First-principles data

We ran PBEsol+SOC on RbZn4P2As (space group P4/mmm) and found that its lowest zone-center optical phonon frequency (negative if imaginary) is -64.42 cm^-1.
When ZrIr5P (space group P4/mmm) is calculated with DFT-r2SCAN, the elastic constant C11 is 452 GPa, the elastic constant C12 is 220 GPa, the elastic constant C13 is 193 GPa, the elastic constant C33 is 499 GPa, the elastic constant C44 is 126 GPa and the elastic constant C66 is 222 GPa.
When Sr3Au4Al7 (space group C2/m) is calculated with DFT-r2SCAN, the spectral width of the hyperbolic regime is 0.00 eV and the absorptive part ε_2 of the interband dielectric function averaged from 800 to 2500 nm is 52.
When Mg2Y2MnS6 (space group C2/m) is calculated with MACE-MPA-0 (machine-learned potential) (remark: without LO-TO splitting), the highest-frequency Γ mode without LO–TO splitting is 300 cm^-1.
We ran DFT-r2SCAN on barium dititanate (BaTi2O5) (space group C2/m) and found that its minimum titanium–oxygen bond distance d_min is 1.72 Å and its minimum barium–oxygen bond distance d_min is 2.70 Å.
We ran r²SCAN+rVV10 with HSE06 band edges on Pm on In's site in In3AlAs4 (space group P-43m) (in the growth that favours it most) and found that its ΔH_f (E_F = E_VBM + E_g/2) is 2.02 eV.
We ran DFT-r2SCAN on tetragonal tungsten(VI) oxide (space group P4/nmm) and found that its energy relative to the P21/c phase is 8.35 meV per atom.
We ran r²SCAN+D4 on monoclinic strontium aluminate and found that its a is 5.153 Å, its unit-cell parameter b is 8.782 Å, its lattice constant c is 8.412 Å and its unit cell parameter beta is 93.50 °. Experiment gives SrAl2O4 (P21) a = 8.447, b = 8.816, c = 5.163 Å (diffraction, on the paper's own axes).
We ran r²SCAN+rVV10 on C4H6F4O2 (space group P2_1/c) and found that its average atomic basin volume of carbon from Bader analysis is 5.7 Å³, its average atomic basin volume of hydrogen from Bader analysis is 4.4 Å³, its average atomic basin volume of oxygen from Bader analysis is 14.9 Å³ and its average atomic basin volume of fluorine from Bader analysis is 13.9 Å³.
We ran r²SCAN+rVV10 on Fd-3m LiZn(100) on Pnma MoGe2(001) and found that its work of separation is 2.57 J m⁻², its shortest interfacial contact distance is 2.43 Å and its work function difference (film minus the substrate) is -0.921 eV.
We ran DFT-PBEsol on In4N2PSb (space group P3m1) ((0001) plane strained biaxially by -3%, remaining dimensions unchanged) (remark: without LO-TO splitting) and found that its highest-frequency Γ mode without LO–TO splitting is 506 cm^-1.
We ran PET-OMat-S (machine-learned potential) on Cd3HgSeTe3 (space group P3m1) and found that its V/N is 34.8 Å³/atom.
We ran DFT-r2SCAN on Zr2Zn (space group I4/mmm) and found that its enthalpy of formation is -0.20 eV per atom.
When PtP2O6F2 (space group P-3) is calculated with r²SCAN+rVV10 and r²SCAN, the conduction-band Fröhlich electron–phonon coupling constant is 4.11, the hole Fröhlich parameter α_h is 3.40 and the average LO phonon energy is 94 meV.
We ran DFT-r2SCAN on ScNb4C4N (space group P4/nmm) and found that its bulk modulus B_0 is 288 GPa.
We ran r²SCAN shifted to the HSE06 gap on BiCuO(AsO4) (space group P-1) and found that its long-wavelength limit of the optical refractive index n_∞ is 1.95, its ion-clamped dielectric constant is 3.79, its refractive index at 589 nm is 1.99, its long-wavelength birefringence is 0.081, its birefringence Δn at 589 nm is 0.090 and its Abbe no. is 32.